formula & symmetry & case & experimental value & functional & remark & result \\
\hline
La2AgZn6 & Fm-3m & - & - & r2SCAN meta-GGA & - & CIELAB lightness L* 86; color coordinate a* -1; CIE b* 9; C* (CIELAB color) 9 \\
Ba2YO3F(100) slab & P4/nmm & 4.3 Å thin film & - & DFT (PBEsol) & - & valence band maximum below the vacuum level 3.9 eV \\
Mn3Ir(001) slab & I4/mmm & - & - & r2SCAN meta-GGA & - & E_surf 2.0 J/m^2 \\
Li2IrPtCd2In2 & P-4m2 & - & - & r2SCAN meta-GGA & - & formation enthalpy -0.4 eV atom⁻¹ \\
cubic K3Bi & Fm-3m & - & K3Bi (P63/mmc): volume = 45.17 Å³/atom (diffraction) & r²SCAN+rVV10 & - & cell volume per atom 39 Å^3/atom \\
Ba2Pt2GaSn3 & Cm & - & - & r2SCAN meta-GGA & - & bulk modulus B 59 GPa \\
RbRhNp2S4 & Cmcm & - & - & r2SCAN meta-GGA & - & 4p-projected electron count per Rb site in the occupied bands 6.0; occupied Rb 4p band center relative to the Fermi level -11.38 eV; 4d-projected electron count per Rh site in the occupied bands 8.2; occupied Rh 4d band center relative to the Fermi level -2.29 eV; 6d-projected electron count per Np site in the occupied bands 2.2; 5f-projected electron count per Np site in the occupied bands 4.1 \\
Ti4SnSiC2 & P-6m2 & - & - & r2SCAN meta-GGA & - & product of resistivity and electron mean free path along the least favourable axis 28.8 ×10⁻¹⁶ Ω m² \\
Ga6Sn & P4/nbm & - & - & r2SCAN meta-GGA & - & Ga 4s projected DOS at the Fermi level (states/eV per Ga atom) 0.065; Ga 4p projected DOS at the Fermi level (states/eV per Ga atom) 0.26; Sn 5s projected DOS at the Fermi level (states/eV per Sn atom) 0.068; Sn 5p projected DOS at the Fermi level (states/eV per Sn atom) 0.29 \\
AgAuGa2S4 & I-4 & - & - & r2SCAN meta-GGA & - & cell volume per atom 21 Å^3/atom \\
Hf8N7 & Fm-3m & - & - & r2SCAN meta-GGA & - & calculated bandgap energy 0.0 eV \\
Hf2Ti3In2 & C2/m & - & - & r2SCAN meta-GGA & - & formation enthalpy -0.1 eV atom⁻¹ \\
PtInSi & P4/nmm & - & - & r2SCAN meta-GGA & - & ħω_p 6.39 eV; rms band velocity at the Fermi level 9.97 ×10⁵ m/s; ρ·λ 12.9 ×10⁻¹⁶ Ω m²; lowest plasma frequency ω_p 5.11 eV; ħω_p (max) 6.95 eV; resistivity–mean free path product along the best axis 10.9 ×10⁻¹⁶ Ω m² \\
PrCuSi & P63/mmc & - & - & r2SCAN meta-GGA & - & formation enthalpy -0.7 eV atom⁻¹ \\
glassy Sn0.67Ge0.18Zn0.09Al0.06O1.88 & - & - & - & r²SCAN+rVV10 & a learned potential made the glass & specific heat capacity in the harmonic approximation at 500 K 0.487 J/g·K; specific heat capacity in the harmonic approximation at 600 K 0.504 J/g·K \\
Ti3Si4C7 & R3m & under biaxial strain of +1.6% in the (0001) plane & - & DFT (PBEsol) & - & calculated lowest direct bandgap 1.188 eV \\